Crystal	Space group	Case	Theory	Remark	Result	observed
HfIrPt	Cmcm, orthorhombic	-	r²SCAN	-	density of states at the Fermi level 0.42 per eV per atom	-
CaPt$_4$Sb$_2$	P4$_2$/mnm, tetragonal	-	r²SCAN	-	CIELAB lightness L* 77; CIELAB a* -2; b* (CIELAB color) 6; colour coordinate C* (CIELAB) 7	-
Sr(NH$_2$)$_2$	P2$_1$/c, monoclinic	-	r²SCAN	without LO-TO splitting	highest phonon wavenumber at q = 0 (without LO–TO splitting) 3463 cm⁻¹	Sr(NH2)2 (I41/amd): highest zone-centre phonon = 3269 cm⁻¹ (IR spectroscopy)
Sc$_6$AuGa$_3$	P2$_1$/m, monoclinic	-	r²SCAN	-	formation enthalpy -0.58 eV atom⁻¹	-
Ga$_2$VO$_4$	Imma, orthorhombic	-	r2SCAN+U	-	magnetic moment 0.00 Bohr magnetons per atom	-
Mn$_3$Si$_5$	P$\bar{4}$n2, tetragonal	-	r²SCAN	-	avg. Bader vol. (Mn) 11.0 Å3; avg. Bader vol. (Si) 12.4 Å3	-
Hf$_3$Zr$_3$Pt$_4$Ni$_2$	Pm, monoclinic	1/1 SL	SevenNet-l3i5 (machine-learned potential)	-	atomic volume 18.3 Å3/atom	-
Nb3C2	P4/mbm	-	r²SCAN	-	atomic volume 12.1 Å3/atom	-
Au$_4$HgP$_{10}$	R3m, rhombohedral	-	r²SCAN	-	shortest P–P bond length 2.18 Å; minimum Au–P interatomic distance 2.39 Å; minimum Hg–P interatomic distance 2.63 Å	-
PtBi4	C2/c	-	r2SCAN+rVV10	-	bare plasma frequency ω$_{pl}$ 3.23 eV; rms Fermi velocity ⟨v_F²⟩^(1/2) 5.90 ×10⁵ m/s; ρ$_0$ × λ 29.6 ×10⁻¹⁶ Ω m²; smallest intraband plasma frequency 2.89 eV; Drude plasma energy (maximum over directions) 3.80 eV; ρλ product along the best axis 22.6 ×10⁻¹⁶ Ω m²	-
BaMg$_3$Ga	P2$_1$/m, monoclinic	-	r²SCAN	-	Ba 5p electron count per atom (filled states) 6.0; centroid of the occupied Ba 5p PDOS (E$_F$ = 0) -14.06 eV; Ga 4s electron count per atom (filled states) 1.7; centroid of the occupied Ga 4s PDOS (E$_F$ = 0) -6.15 eV; Ga 4p electron count per atom (filled states) 3.9; centroid of the occupied Ga 4p PDOS (E$_F$ = 0) -1.87 eV	-
BaMnSn$_2$Se$_4$	Cmcm, orthorhombic	-	r²SCAN	-	T$_{MF}$ 163 K; paramagnetic Curie–Weiss temperature -190 K	-